First-principles data

| compound | space group | theory | remark | formation energy [eV per atom] | experimental value |
|---|---|---|---|---|---|
| monoclinic ZnSrAs₂ | #11 | r2SCAN+rVV10 | - | -0.84 | - |
| rhombohedral Al₂Sc₂ZnO₇ | #160 | r2SCAN | - | -3.20 | - |
| rhombohedral TiCr₃Na₃O₈ | #166 | r2SCAN+U | - | -2.47 | - |
| orthorhombic dichlorophosphazene | #62 | r2SCAN+D4 | - | -0.76 | P4N4Cl8 (phase not stated): formation enthalpy = -259.2 kcal/mol (relative to white phosphorus) |
| BaCeNi2Si2 | P-3m1 | PBE | - | -0.54 | - |
| monoclinic GdRb₃I₆ | #14 | PBE | - | -1.50 | - |
| tetragonal Be₃NiCo₂ | #129 | r2SCAN | - | -0.29 | - |
| CrTh2VS6 | P21/c | r2SCAN | - | -1.83 | - |
| orthorhombic ordered PdGe₀.₅Si₀.₅ | #31 | MACE-MPA-0 (machine-learned potential) | - | -0.50 | - |
| tetragonal cadmium chromate | #141 | PBE | doubtful: it includes the strain energy of another functional's geometry | -1.54 | - |
| monoclinic Ti₂Th₃SiO₁₂ | #15 | r2SCAN | - | -3.68 | - |
| Rb2Ag4S3 | C2/m | r2SCAN | - | -0.60 | - |
| SrGa2AsH2 | P1 | r2SCAN | - | -0.50 | - |
| tetragonal cesium uranate | #139 | r2SCAN+rVV10 | - | -2.89 | formation enthalpy = -1930 kJ/mol (298.15 K, solution calorimetry) |
| tetragonal Rh₂YSi₂ | #139 | r2SCAN | - | -1.20 | - |
| monoclinic ZrNa₂S₃ | #11 | rev-vdW-DF2 | - | -1.54 | - |
| Na2LiY3S6 | C2/m | PBEsol | - | -1.89 | - |
| monoclinic sodium azide | #12 | HSE06 | - | -0.01 | NaN3 (R-3m): formation enthalpy = 0.0562 eV/atom (298.15 K) |
| L12 CrCo3 | Pm-3m | PBE | - | 0.03 | - |
| Hg3PCl3 | R-3m | r2SCAN+rVV10 | - | -0.62 | - |
| orthorhombic TiTa₃C₄ | #65 | r2SCAN | - | -0.86 | - |
| Co2(PO4)F | C2/m | r2SCAN+U+rVV10 | - | -2.04 | - |
| cubic In₃BSb₄ | #215 | PET-OMAD-S (machine-learned potential) | - | 0.15 | - |
| hexagonal AuSrSi | #194 | r2SCAN | - | -0.70 | - |